{"compound": "ordered HgS0.5Te0.5", "space_group": "P-4m2, No. 115", "method": "Stillinger-Weber (force field)", "volume [Å^3/atom]": 29.1}
{"compound": "LiBeBi intermetallic", "space_group": "Pnma, No. 62", "method": "r²SCAN+rVV10", "volume [Å^3/atom]": 18.9}
{"compound": "strontium hafnium tin oxide Sr2HfSnO6", "space_group": "P4/mmm, No. 123", "method": "WC", "volume [Å^3/atom]": 13.7}
{"compound": "ordered Cd0.5Mg0.5Te", "space_group": "P3m1, No. 156", "system": "-0.8% biaxial strain parallel to (0001)", "method": "PBE+D3(BJ)", "volume [Å^3/atom]": 33.3}
{"compound": "cesium nickel palladium fluoride Cs2NiPdF6", "space_group": "P4/mmm, No. 123", "method": "r²SCAN+U", "volume [Å^3/atom]": 15.7}
{"compound": "titanium beryllium boride TiBeB", "space_group": "Imma, No. 74", "method": "PBE", "volume [Å^3/atom]": 9.9}
{"compound": "ordered Ba0.5Ca0.5CO3", "space_group": "R3, No. 146", "method": "HSE06", "volume [Å^3/atom]": 14.2, "experimental value": "Ba0.5Ca0.5CO3 (P21): volume = 13.45 Å³/atom (diffraction)"}
{"compound": "LiCuS", "space_group": "Cmcm", "method": "r2SCAN", "volume [Å^3/atom]": 20.0}